Compound	Space group	Case	Functional	Result	lab value
orthorhombic intermetallic MnAl6	Cmcm	pH: 7	a Pourbaix diagram (r2SCAN, with tabulated energies of ions and oxides)	Pourbaix decomposition energy at pH 7 and 0 V 4.06 eV atom⁻¹; fraction of non-O, non-H atoms dissolved or released as gas at pH 7 and 0 V 14 %	-
zinc blende ZnSe	F-43m	+0.8% biaxial strain in the (001) plane	Stillinger-Weber (force field)	lowest q = 0 optical phonon frequency ν_opt (minus sign if imaginary) 334.6 cm-1	-
hcp Mg	-	-	DFT-r2SCAN	lowest q = 0 optical phonon frequency ν_opt (minus sign if imaginary) 134.0 cm-1; phonon contribution to the basal-plane electrical resistivity at room temperature 4.380 μΩ·cm; phonon-induced electrical resistivity in the c direction at room temperature 3.739 μΩ·cm; total EPC strength λ 0.230; electron mean free path (EMFP) at room temperature 26.90 nm	resistivity 4.6 μΩ cm (single crystal, in the basal plane), resistivity 3.78 μΩ cm (single crystal, along c, at normal temperature), electron–phonon coupling constant 0.29 (hcp, tunnelling, proximity tunnel effect)
monoclinic RbNaSnO3 (rubidium sodium tin oxide)	C2/c	-	r2SCAN+rVV10	computed band-gap energy 2.69 eV	-